When the La-Y-Ag-Bi compound LaYAg₂Bi₄ [#99] is calculated with r2SCAN+rVV10, the calculated band gap E_g is 0.00 eV. We ran vdW-DF3-opt2 on Ga₄Si₂As₂TeSe₃ [#156] and found that its calculated band gap E_g is 0.49 eV. We ran PBEsol+DMFT on cesium cobalt sulfide (CsCoS₂) [#71] (-3.6% uniaxial deformation along [001]) and found that its calculated band gap E_g is 0.00 eV. When the Mg-Pt-Au-Zn compound MgPtAuZn [#216] is calculated with r2SCAN meta-GGA, the calculated band gap E_g is 0.00 eV. We ran BEEF-vdW on the Sc-Rh-Co compound Sc₃RhCo₂ [#139] (at 4.5 GPa) and found that its calculated band gap E_g is 0.00 eV. We ran r2SCAN meta-GGA on zirconium(IV) nitride [#166] ((0001)-plane biaxial strain: +1.6%) and found that its calculated band gap E_g is 1.38 eV. In experiments on unstrained Zr3N4 (cubic Th3P4 type, I-43d), the band gap is 1.6 eV (direct; spectroscopy combined with theory, soft X-ray spectroscopy). We ran DFT (PBEsol) on the Fe-Co-Ni-Pd compound FeCo₂NiPd [#2] (ordered, space group P1̄, 80% unlike pairs) and found that its calculated band gap E_g is 0.00 eV. We ran HSE06 hybrid DFT on yttrium palladium bromide (Y₆PdBr₁₀) [#2] and found that its calculated band gap E_g is 0.71 eV. We ran HSE06 hybrid DFT on the (110) surface of wolframite-type ScNbO4 [P2/c] (7.3 Å film) and found that its calculated band gap E_g is 4.61 eV. Experiment gives bulk ScNbO4 (monoclinic wolframite-type, P2/c) a band gap of 4.8 eV (powder, UV-vis diffuse reflectance). When YRh₂GeSi [#129] is calculated with r2SCAN meta-GGA, the calculated band gap E_g is 0.00 eV. We ran DFT-LDA on A15 Nb₃Si ((111)-plane biaxial strain: +2.4%) and found that its calculated band gap E_g is 0.00 eV. In the lab, unstrained Nb3Si (Pm-3n) shows a band gap of 0 eV (a metal, no gap). We ran r2SCAN meta-GGA on the Sr-Pt-Ga-Al compound Sr₂Pt₃GaAl₄ [#115] and found that its calculated band gap E_g is 0.00 eV. We ran HSE06 hybrid DFT on the random-alloy phase of Sn₀.₇₅V₀.₂₅O₂ [#136] and found that its calculated band gap E_g is 2.87 eV. We ran r2SCAN meta-GGA on CaBiAlO4 [Cmcm] and found that its calculated band gap E_g is 2.28 eV. When the La-Pt-Au compound La₇Pt₄Au [#8] is calculated with r2SCAN meta-GGA, the calculated band gap E_g is 0.00 eV. We ran r2SCAN meta-GGA on barium indium aluminum oxide (Ba₃InAl₂O₈) [#12] and found that its calculated band gap E_g is 1.21 eV. When CdI2-type silicon disulfide [#164] is calculated with r2SCANh, the calculated band gap E_g is 2.31 eV. When yttrium gallium phosphide (YGaP₂) [#115] is calculated with HSE06@PBE, the calculated band gap E_g is 0.99 eV. We ran HSE06 hybrid DFT on strontium zinc molybdenum oxide (Sr₂ZnMoO₆) [#225] and found that its calculated band gap E_g is 3.54 eV. Experimentally, Sr2ZnMoO6 (I4/m) has a band gap of 2.7 eV (powder, diffuse reflectance). When Cs4PtAu2 [I-42d] is calculated with HSE06 hybrid DFT, the calculated band gap E_g is 2.04 eV. We ran r2SCAN+rVV10 on C₂₈H₂₆N₄O₆ [#2] and found that its calculated band gap E_g is 2.55 eV. We ran HSE06 hybrid DFT on the Co-Al-Cu compound Co₅AlCu [#107] ((001)-plane biaxial strain: -0.8%) and found that its calculated band gap E_g is 0.00 eV. When CsTlSnO3 [C2/c] is calculated with HSE06 hybrid DFT, the calculated band gap E_g is 3.14 eV. We ran DD-PBE0 on geikielite (magnesium titanate) [#148] (-3.6% uniaxial deformation along [11̄00]) and found that its calculated band gap E_g is 5.67 eV. As measured, unstrained MgTiO3 (R-3) has a band gap of 3.7 eV (298 K). When Ga7AlP8 [F-43m] is calculated with HSE06 hybrid DFT, the calculated band gap E_g is 2.26 eV. When KSeO₄ [#2] is calculated with OFR2, the calculated band gap E_g is 3.32 eV. When PbMg₄Zn₁₄Sn₃Te₂O₃₂ [#5] is calculated with HSE06 hybrid DFT, the calculated band gap E_g is 2.99 eV. We ran HSEsol on Sc₂As₂Se₃Te₃ [#6] (at 4 GPa) and found that its calculated band gap E_g is 0.39 eV. When potassium thallium telluride (KTlTe₂) [#140] is calculated with HISS, the calculated band gap E_g is 1.05 eV. When the Ba-La-Hg compound BaLa₂Hg₃ [#123] is calculated with HSE06 hybrid DFT, the calculated band gap E_g is 0.00 eV. When lanthanum rhodium platinum phosphide (LaRhPtP₂) [#129] is calculated with r2SCAN meta-GGA, the calculated band gap E_g is 0.00 eV. We ran HSE06 hybrid DFT on CsCdRhF6 [Imma] and found that its calculated band gap E_g is 3.36 eV.